Researchers measured NiH12SO10 (P43212, 96 atoms per cell, diffraction) and found that its cell volume is 840.7 Å³.

When NbP2S8 (P-4n2, Z = 4, diffraction) is measured, the cell volume is 1046 Å³.